Simulation summary

formula; theory; remark; top zone-centre optical mode [cm⁻¹]; expt.
B1 lithium fluoride; PBE; without LO-TO splitting; 270; highest zone-centre phonon 305.2 cm⁻¹